Simulation summary

PdAgAu (C2) | DFT (r2SCAN) | elastic constant C11: 214 GPa | elastic constant C12: 116 GPa | elastic constant C13: 108 GPa | elastic constant C22: 213 GPa | elastic constant C23: 106 GPa | elastic constant C33: 228 GPa
filled skutterudite CeFe4P12 (Im-3, No. 204) | optB86b-vdW | elastic stiffness coefficient c33: 361 GPa | elastic stiffness coefficient c44: 129 GPa | elastic stiffness coefficient c66: 129 GPa
Rb5Hg19 (I4/m, No. 87) | DFT (r2SCAN) | per-atom electron population of the occupied Rb(4p) states: 6.0 | centre of gravity of the occupied Rb 4p states with respect to the Fermi energy: -12.64 eV | per-atom electron population of the occupied Hg(5d) states: 10 | centre of gravity of the occupied Hg 5d states with respect to the Fermi energy: -7.47 eV
PbSnI6 (P-3m1, No. 164) | r2SCAN+rVV10 | E_form: -0.51 eV per atom
LiBa4Ga5Se12 (P-42_1c, No. 114) | HSE06+D3 | unit-cell parameter a: 13.441 Å | unit cell dimension c: 6.443 Å [measured: a = 13.591, c = 6.515 Å (93 K, diffraction)]
Sr3Y3MgS8 (R-3m, No. 166) | r2SCAN+rVV10 | L*: 41 | CIELAB a* (+ red, − green): -2 | b* value: -8 | CIELAB chroma: 8
MgZnTe2 (P-4m2) | DFT-PBEsol (remark: without LO-TO splitting) | top zone-centre optical mode: 274 cm^-1
ZnV3O8 (Iba2) | r2SCAN+U | wavenumber of the softest optical phonon: 69 cm^-1